Calculated properties

Measurements on FeAs2 (Pnnm) find a volume of 15.24 Å³/atom (diffraction). We ran PET-MAD-S 1.6 (machine-learned potential) on löllingite (iron diarsenide) and found that its V/N is 15.0 Å3/atom.